Calculated properties

C<sub>18</sub>H<sub>12</sub>N<sub>2</sub>NiS<sub>2</sub> (P2<sub>1</sub>/c, #14)
functional: r2SCAN+rVV10 shifted to the HSE06 gap
calculated onset above band gap: 0.24 eV
onset of direct absorption at 10 per μm: 2.27 eV
direct absorption at 589 nm: 3.2 per μm
efficiency of an ideal solar cell 0.5 μm thick by direct absorption: 20.6 %

tetragonal SnO<sub>2</sub>(110)/hexagonal CdSe(10-10) interface
functional: r2SCAN+rVV10
work of separation: 1.10 J/m²
shortest distance across: 2.18 Å
interface dipole: 0.776 eV

PtCaO<sub>2</sub> (C2/m, #12)
functional: DFT-r2SCAN
shear modulus: 59 GPa
Young's modulus: 153 GPa

S (C2/c, #15), (100) in-plane biaxial strain of +1.5%
functional: HSE06+D3
volume: 28.3 Å³/atom
expt.: unstrained S (Fddd): volume = 25.76 Å³/atom (298 K, diffraction)

IrSF (P3m1, #156)
functional: HSE06 + SOC
undoped conductivity over relaxation time (a, 900 K): 5.6e-05 ×10¹⁸ per Ω m s
undoped conductivity over relaxation time (c, 900 K): 9.9e-05 ×10¹⁸ per Ω m s

Ti<sub>3</sub>SiO<sub>6</sub> (P2<sub>1</sub>/m, #11)
functional: r2SCAN+U
largest atomic moment: 0.88 μB
magnetisation: 0.00 T

AlOsNbMg (F-43m, #216)
functional: DFT-PBEsol
remark: without LO-TO splitting
highest zone-center phonon frequency: 367 cm-1

Rh<sub>2</sub>YSi (Cmcm, #63)
functional: DFT-r2SCAN
colour CIELAB (L*): 80
colour CIELAB (a*): 3
colour CIELAB (b*): 2
colour CIELAB (C*): 3

iron molybdenum oxide FeMoO4 (P21/c)
functional: r2SCAN+U
calculated band gap: 2.17 eV

AuK<sub>2</sub>CsO (P4/mmm, #123)
functional: DFT-HSE06
calculated band gap: 0.92 eV

Hf<sub>4</sub>Y<sub>3</sub>LaO<sub>14</sub> (R-3m, #166), (0001) in-plane biaxial strain of -1%
functional: DFT-r2SCAN
remark: doubtful
hole mass (harmonic mean over directions): 0.779 m_e

MnFeO<sub>5</sub>P (P4<sub>1</sub>22, #91)
functional: r2SCAN+U
volume: 11.5 Å³/atom